Computed values

SrTiO3 (R3m) was studied in DFT (PBEsol), where its mean electronic dielectric constant ε_∞ equals 6.235, its long-wavelength refractive index n_∞ averaged over polarisation directions equals 2.497 and its birefringence Δn (n_e − n_o) equals -0.018. In the lab, SrTiO3 (cubic perovskite, Pm-3m) shows an electronic permittivity of 5.1 (single crystal, ellipsometry). In the lab, SrTiO3 (cubic, Pm-3m) shows a refractive index of 2.41 (298 K). In the lab, SrTiO3 (phase not stated) shows a size of the birefringence of 0.001 (single crystal, 99% 18O-substituted, ferroelectric, approximate low-temperature maximum, zero field, rotating analyzer).

YScIn2N4 (P4mm, no. 99) was studied in DFT (PBEsol) (remark: doubtful), where its mean electronic dielectric constant ε_∞ equals 10.31 and its long-wavelength refractive index n_∞ averaged over polarisation directions equals 3.211.

Within DFT (PBEsol), CsNa3I4 (Pm-3m, no. 221) is found to have a mean electronic dielectric constant ε_∞ of 3.232, a long-wavelength refractive index n_∞ averaged over polarisation directions of 1.798 and a birefringence Δn (n_e − n_o) of 0.000.

Within DFT (PBEsol), Pb2SSe (P3m1, no. 156) (remark: doubtful) is found to have a mean electronic dielectric constant ε_∞ of 10.83 and a long-wavelength refractive index n_∞ averaged over polarisation directions of 3.291.

fluorite TiO2 (Fm-3m) was studied in DFT (PBEsol), where its mean electronic dielectric constant ε_∞ equals 10.03, its long-wavelength refractive index n_∞ averaged over polarisation directions equals 3.167 and its birefringence Δn (n_e − n_o) equals 0.000. Experimentally, TiO2 (phase not stated) has a refractive index of 2.7. Experimentally, TiO2 (rutile, P42/mnm) has an electronic permittivity of 7 and a size of the birefringence of 0.287 (visible).

Rb3LiI4 (Pm-3m, no. 221) was studied in DFT (PBEsol), where its mean electronic dielectric constant ε_∞ equals 3.055, its long-wavelength refractive index n_∞ averaged over polarisation directions equals 1.748 and its birefringence Δn (n_e − n_o) equals 0.000.

GaAlAs2 (P-4m2) (-1.5% biaxial strain in the (001) plane) was studied in DFT (PBEsol) (remark: doubtful), where its mean electronic dielectric constant ε_∞ equals 11.55.

Within DFT (PBE), Sn3GeF8 (C2, no. 5) is found to have a mean electronic dielectric constant ε_∞ of 3.101 and a long-wavelength refractive index n_∞ averaged over polarisation directions of 1.761.

Within DFT (PBE), antifluorite Na2Se (Fm-3m, no. 225) is found to have a mean electronic dielectric constant ε_∞ of 3.919, a long-wavelength refractive index n_∞ averaged over polarisation directions of 1.980 and a birefringence Δn (n_e − n_o) of 0.000.

Sr2ZrTiO6 (P4mm, no. 99) was studied in DFT (PBEsol), where its mean electronic dielectric constant ε_∞ equals 5.026, its long-wavelength refractive index n_∞ averaged over polarisation directions equals 2.242 and its birefringence Δn (n_e − n_o) equals -0.083.

beta-Si3N4 (P63/m, no. 176) (initial space group P63/m) was studied in PBE+D3, where its mean electronic dielectric constant ε_∞ equals 4.269. Experiment gives it an electronic permittivity of 4.

Within DFT (PBEsol), Ba3MgS4 (Pm-3m, no. 221) (remark: doubtful) is found to have a mean electronic dielectric constant ε_∞ of 5.878 and a long-wavelength refractive index n_∞ averaged over polarisation directions of 2.424.